According to PBEsol+DMFT, the Hf-Fe-Pb compound HfFePb (Pnma, orthorhombic) has a γ of 7.179 mJ/(mol K²).
According to r2SCAN meta-GGA, sodium thallium osmium oxide (Na₂Tl₃OsO₆) (C2/m, monoclinic) has a distance to the convex hull of 13 meV per atom, a cohesive energy (E_coh) of 3.97 eV/atom, a density of states at the Fermi energy of 0.20 per eV per atom, a Sommerfeld constant without mass enhancement of 5.8 mJ/(mol K²), a ρ of 8.62 g/cm^3 and a ΔE_f with SOC of -1.143 eV/atom.
At the r2SCAN+rVV10 level, Sc₂TeS₂ (Immm, orthorhombic) shows a C_V,m at 50 K of 30.0 J/(mol K), a C_V,m at 100 K of 68.5 J/(mol K), a C_V,m at 200 K of 103.5 J/(mol K), a C_V,m at 298 K of 114.5 J/(mol K), a C_V,m at 600 K of 122.0 J/(mol K) and a C_V,m at 1000 K of 123.5 J/(mol K).
At the GGA-PBEsol level, the Ta-W compound TaW (Cmme, orthorhombic) shows a lowest Γ-point phonon frequency excluding acoustic modes (imaginary reported as negative) of 92.36 cm⁻¹, an average linear thermal expansion coefficient at 300 K of 5.224 ppm/°C, a Grüneisen parameter at 300 K of 1.680, an isobaric heat capacity at 300 K of 49.02 J/(mol K) and a S at 298.15 K of 70.08 J/(mol K).
At the r2SCAN meta-GGA level, strontium aluminum oxide (SrAl₂O₄) (P2₁, monoclinic) shows a C_V,m at 50 K of 20.3 J/(mol K), a C_V,m at 100 K of 50.4 J/(mol K), a C_V,m at 200 K of 93.8 J/(mol K), a C_V,m at 298 K of 121.8 J/(mol K), a C_V,m at 600 K of 156.1 J/(mol K) and a C_V,m at 1000 K of 167.3 J/(mol K). In experiments on it, the heat capacity is 119.03 J/(mol K) (298 K).
According to r2SCAN meta-GGA, SrHfF6 (P21/c) has a phonon entropy S_ph(50 K) of 28.0 J/(mol K), a phonon entropy S_ph(100 K) of 77.6 J/(mol K), a phonon entropy S_ph(200 K) of 161.6 J/(mol K), a phonon entropy S_ph(298 K) of 225.6 J/(mol K), a phonon entropy S_ph(600 K) of 353.6 J/(mol K) and a phonon entropy S_ph(1000 K) of 452.8 J/(mol K).
According to r2SCAN meta-GGA, the Pd-Pt-Sn compound PdPt₆Sn (P4/mmm, tetragonal) has a distance to the convex hull of 35 meV per atom, a cohesive energy (E_coh) of 5.37 eV/atom, a density of states at the Fermi energy of 1.03 per eV per atom, a Sommerfeld constant without mass enhancement of 19.36 mJ/(mol K²), a ρ of 18.44 g/cm^3 and a ΔE_f with SOC of -0.170 eV/atom.
At the PBEsol+DMFT level, NiSi (I41/amd) shows a γ of 2.714 mJ/(mol K²). When NiSi (Pnma) is measured, the Sommerfeld coefficient is 1.73 mJ/(mol K²).
According to PET-OMAD-S (machine-learned potential), magnesium cadmium mercury sulfide (MgCdHgS₃) (Cm, monoclinic) has a lowest Γ-point phonon frequency excluding acoustic modes (imaginary reported as negative) of 36.30 cm⁻¹, an average linear thermal expansion coefficient at 300 K of 2.666 ppm/°C, a Grüneisen parameter at 300 K of 0.295, an isobaric heat capacity at 300 K of 137.40 J/(mol K) and a S at 298.15 K of 215.40 J/(mol K).
At the r2SCAN+rVV10 level, ZnSnSbP (I212121) shows a phonon entropy S_ph(50 K) of 20.8 J/(mol K), a phonon entropy S_ph(100 K) of 53.6 J/(mol K), a phonon entropy S_ph(200 K) of 106.4 J/(mol K), a phonon entropy S_ph(298 K) of 142.0 J/(mol K), a phonon entropy S_ph(600 K) of 209.2 J/(mol K) and a phonon entropy S_ph(1000 K) of 259.6 J/(mol K).
According to r2SCAN meta-GGA, barium zinc oxide (BaZn₂O₃) (Immm, orthorhombic) has a phonon entropy S_ph(50 K) of 13.2 J/(mol K), a phonon entropy S_ph(100 K) of 46.2 J/(mol K), a phonon entropy S_ph(200 K) of 109.2 J/(mol K), a phonon entropy S_ph(298 K) of 157.8 J/(mol K), a phonon entropy S_ph(600 K) of 253.8 J/(mol K) and a phonon entropy S_ph(1000 K) of 328.2 J/(mol K).
According to PET-OMAD-S (machine-learned potential), YAg (Pm-3m) has an average linear thermal expansion coefficient at 300 K of 16.34 ppm/°C, a Grüneisen parameter at 300 K of 1.879, an isobaric heat capacity at 300 K of 50.22 J/(mol K) and a S at 298.15 K of 91.92 J/(mol K).
At the PBEsol+DMFT level, Ni2SSe (Cmmm) shows a γ of 16.072 mJ/(mol K²).
At the r2SCAN+rVV10 level, praseodymium dysprosium ytterbium sulfide (PrDyYb₂S₆) (P2₁/m, monoclinic) (remark: 4f levels left out) shows a density of states at the Fermi energy of 0.48 per eV per atom, a Sommerfeld constant without mass enhancement of 11.4 mJ/(mol K²), a ρ of 6.07 g/cm^3, a μ_tot (excl. Pr 4f and Dy 4f moments) of 0.00 μB per formula unit and a ΔE_f with SOC of -2.269 eV/atom.
According to r2SCAN meta-GGA, La3Pd2Au4 (C2/m) has a distance to the convex hull of 24 meV per atom, a cohesive energy (E_coh) of 4.61 eV/atom, a density of states at the Fermi energy of 0.63 per eV per atom, a Sommerfeld constant without mass enhancement of 13.32 mJ/(mol K²), a ρ of 10.98 g/cm^3 and a ΔE_f with SOC of -0.875 eV/atom.
At the r2SCAN+rVV10 level, h-BN (P6₃/mmc, hexagonal) shows a C_V,m at 50 K of 1.4 J/(mol K), a C_V,m at 100 K of 4.8 J/(mol K), a C_V,m at 200 K of 12.2 J/(mol K), a C_V,m at 298 K of 19.4 J/(mol K), a C_V,m at 600 K of 35.0 J/(mol K) and a C_V,m at 1000 K of 43.2 J/(mol K). Experimentally, it has a heat capacity of 19.4 J/(mol K) (hexagonal, ceramic, 298 K).
At the r2SCAN meta-GGA level, Y2Pt3AgSn4 (P-4m2) shows a distance to the convex hull of 115 meV per atom, a cohesive energy (E_coh) of 4.85 eV/atom, a density of states at the Fermi energy of 0.37 per eV per atom, a Sommerfeld constant without mass enhancement of 8.8 mJ/(mol K²), a ρ of 10.17 g/cm^3 and a ΔE_f with SOC of -0.709 eV/atom.
According to r2SCAN+rVV10, potassium thallium chloride (K₄Tl₃Cl₈) (C2/m, monoclinic) has a distance to the convex hull of 87 meV per atom, a cohesive energy (E_coh) of 3.10 eV/atom, a density of states at the Fermi energy of 0.50 per eV per atom, a Sommerfeld constant without mass enhancement of 17.8 mJ/(mol K²), a ρ of 3.76 g/cm^3 and a ΔE_f with SOC of -1.649 eV/atom.
At the PBEsol+DMFT level, the Ru-Co compound Ru₂Co₃ (C2/m, monoclinic) shows a γ of 48.525 mJ/(mol K²).
At the r2SCAN meta-GGA level, the Sr-Mg-Zn compound Sr₃Mg₆Zn₅ (Pmmn, orthorhombic) shows a distance to the convex hull of 27 meV per atom, a cohesive energy (E_coh) of 1.79 eV/atom, a density of states at the Fermi energy of 0.50 per eV per atom, a Sommerfeld constant without mass enhancement of 16.4 mJ/(mol K²) and a ρ of 3.63 g/cm^3.
At the PET-OMAD-S (machine-learned potential) level, HfZrCB (P4/mmm) shows a S at 298.15 K of 79.12 J/(mol K).
According to PBEsol+DMFT, the (100) surface of yttrium cobalt germanide (YCo₂Ge₂) (P4/nmm, tetragonal) (film thickness 4.0 Å) has a γ of 13.210 mJ/(mol K²).
At the r2SCAN meta-GGA level, barium manganese rhodium arsenide (BaMnRhAs₂) (I4̄m2, tetragonal) shows a distance to the convex hull of 79 meV per atom, a cohesive energy (E_coh) of 4.18 eV/atom, a density of states at the Fermi energy of 0.46 per eV per atom, a Sommerfeld constant without mass enhancement of 5.45 mJ/(mol K²) and a ρ of 6.78 g/cm^3.
At the PBEsol+DMFT level, L11 CuNi shows a γ of 9.030 mJ/(mol K²).